Simulation summary

| Compound | Symmetry | System | Method | Mean atomic volume [Å³ per atom] | measured |
|---|---|---|---|---|---|
| CsRb3Pd2H8 | P-4 | at 4 GPa | LDA | 16.7 | - |
| Zn3MoO6 | R3 | - | r²SCAN | 10.8 | - |
| trigonal IrGa₈In₉Cu₁₈O₃₆ | P3̄m1 | - | r2SCANh | 12.2 | - |
| cubic AlNaRbCsH₆ | F4̄3m | +0.5% biaxial strain in the (001) plane | r²SCAN | 15.1 | - |
| GdSi2 | P6/mmm | - | r²SCAN | 19.3 | - |
| cubic ScNaFr₂At₆ | Fm3̄m | - | r2SCAN+rVV10 | 45.9 | - |
| monoclinic AlGa₇Gd₂₄O₄₈ | Cm | - | r²SCAN | 13.8 | - |
| tetragonal Ga₄Ti₂Lu | I4/mmm | - | r2SCAN+SOC | 17.1 | - |
| rhombohedral Al₄GaPSb₄ | R3m | +1% biaxial strain in the (0001) plane | r2SCAN+SOC | 27.9 | - |
| InSn2 | I4/mmm | - | r²SCAN | 27.0 | - |
| RbGaSnTe4 | P4/nbm | - | r2SCAN+rVV10 | 39.1 | - |
| Mo2Pd5Ir | Amm2 | - | HSE | 14.6 | - |
| Sr2Cd2As3 | C2/m | - | r2SCAN+rVV10 | 26.1 | - |
| CeZnMg | P63/mmc | - | GGA-PBEsol | 21.3 | - |
| rhombohedral WTa₄ | R3̄m | -4.5% uniaxial strain along [11-20] | r2SCAN+SOC | 17.3 | - |
| cubic NbAlBa₂O₆ | Fm3̄m | - | PET-OMAD-S (machine-learned potential) | 12.6 | - |
| cubic PtNi₃N | Pm3̄m | - | BEEF-vdW | 11.2 | - |
| monoclinic Al₂MnCl₈ | C2/c | - | r2SCAN+U+rVV10 | 25.5 | - |
| orthorhombic Ba₅Sb₂O₁₀ | Cmc2₁ | - | r²SCAN | 17.1 | - |
| Ba4Ni | Pm-3m | - | HISS | 52.4 | - |
| monoclinic Sn₂Ca₃Si₄O₁₄ | C2/c | - | r²SCAN | 13.0 | - |
| cubic PtYSb | F4̄3m | - | HSE | 23.6 | volume = 23.05 Å³/atom (diffraction) |
| orthorhombic PtCdMgO₄ | Imma | - | r²SCAN | 12.2 | - |
| tetragonal VTa₇Y₈Sr₁₆O₄₈ | I4/m | - | r²SCAN | 14.0 | - |